Computed values

formula; space group; expt.; method; result
La3VAs5; P63/mcm, no. 193; -; GGA-PBE; computed band gap E_g 0.0 eV
V3RhH; Ama2, no. 40; -; r2SCAN+rVV10; "highest zone-centre vibrational wavenumber excluding the longitudinal-optical (LO) shift 1731 cm-1; lowest optical phonon frequency 122 cm-1; ν(H) for oscillation in unison with its own images 1389 cm-1"
HfO2: monoclinic HfO2 with 3 C and 1 Ti added, and 1 Hf and 1 O removed, in charge state +2, structure 07857e; -; -; PBEsol; relative energy (starting structure = 0) 1.02 eV
LiSrNbO4; I-4, no. 82; -; GGA-PBE; enthalpy of formation -2.7 eV per atom
CoBeSi; Pnma; -; r²SCAN; "mass density 4.85 g/cm^3; energy relative to competing phases 233 meV/atom; cohesive energy per atom 4.52 eV per atom; DOS at the Fermi level 0.30 per eV per atom"
TiBe5; P6/mmm, no. 191; -; PBEsol with the coupling to phonons; electronic heat capacity coefficient γ_el 7.93 mJ/(mol K²)
NaCl-type zirconium monoarsenide; -; -; isotropic Eliashberg theory in PBEsol; superconducting T_c within the isotropic approximation to Eliashberg theory 5.3 K
WF3 (tungsten(III) fluoride); R-3c, no. 167; -; r²SCAN; enthalpy of formation -2.2 eV per atom
TiNb2Ru3As3; Amm2, no. 38; -; GGA-PBEsol; "mass density 9.40 g/cm^3; DOS at the Fermi level 0.85 per eV per atom"
MgCd5Zn2; Amm2; -; r²SCAN; "planar-surface α_s 14 %; −Re(ε)/Im(ε) at a wavelength of 532 nm 2.36; R at 532 nm 87 %; daylight transmittance at a film thickness of 10 nm 13 %; variation of reflectance R with polarisation at 532 nm 2 points"
Cs2BeSiO4; F-43m, no. 216; -; r²SCAN; "STH binding energy 0.50 eV; energy of the self-trapped hole level above the valence band maximum 1.60 eV"
BiTeI; P3m1; band gap = 0.36 eV (trigonal polar layered, optical spectroscopy); HSEsol; computed band gap E_g 1.5 eV